Computed values

InAlO [Imma] / r2SCAN meta-GGA / calculated band gap 0.00 eV
dicalcium aluminate [Ima2, orthorhombic] / HSE06 hybrid DFT / calculated band gap 5.33 eV
BaMgMo2O8 [P-3m1, trigonal] / HSE06 hybrid DFT / calculated band gap 5.71 eV
BiLa4Se3 [Pmmm, orthorhombic] / r²SCAN+rVV10 / calculated band gap 0.00 eV
K3OsN3 [Cmcm] / HSE06 hybrid DFT / calculated band gap 3.51 eV
rhombohedral sulfur [R-3, rhombohedral] / DFT-LDA / calculated band gap 2.07 eV [experiment: S (Fddd): band gap 2.65 eV (direct)]
methylammonium hexafluorosilicate [C2/c, monoclinic] / HSE06 hybrid DFT / calculated band gap 9.14 eV
BrClCu [P21/m, monoclinic], same cell size and shape as AgBrCl / HSE06+D3(BJ) (remark: doubtful) / calculated band gap 1.67 eV
NiPbY [P63/mmc, hexagonal] / HSE12s+SOC / calculated band gap 0.00 eV
Cs6SBr4 [R-3c] / r²SCAN+rVV10 / calculated band gap 2.36 eV
CuMnRbSe2 [I-4m2, tetragonal] / HSE06 hybrid DFT / calculated band gap 2.55 eV
Gd4O7Se3Si2 [I41/amd, tetragonal] / HSE06 hybrid DFT / calculated band gap 3.07 eV
CuC2NH5I [C2/c, monoclinic] / HSE06+D3 / calculated band gap 3.81 eV
AlO6SnTa [P-31c, trigonal] / HSE06 hybrid DFT / calculated band gap 4.37 eV
BiKNb2O6 [P4mm, tetragonal] / DFT (PBEsol) / calculated band gap 0.00 eV
Ca2IrNi [R3m, rhombohedral] / r²SCAN+rVV10 / calculated band gap 0.00 eV
CdF12Mg3Rb2 [R-3m, rhombohedral] / HSE06 hybrid DFT / calculated band gap 0.72 eV
H7OsRb3 [Fmm2, orthorhombic] / HSE06 hybrid DFT / calculated band gap 3.87 eV
Al3As2P [P-3m1, trigonal] / OFR2 / calculated band gap 0.00 eV
CDyFe2Si [Cmcm, orthorhombic] / r2SCAN meta-GGA (remark: 4f levels left out) / calculated band gap 0.00 eV
perovskite strontium ferrate(IV), (110) plane strained biaxially by -3% / rVV10 / calculated band gap 0.00 eV [experiment: SrFeO3 (Pm-3m): band gap 0.0 eV (film, ellipsometry)]
CTi2 [P-3m1, trigonal] / HSE06 hybrid DFT / calculated band gap 0.00 eV
BaCaGe4S10 [P1] / RS-DDH / calculated band gap 1.77 eV
C12H10Cl2N6O8 [P-1] / HSE06 hybrid DFT / calculated band gap 2.98 eV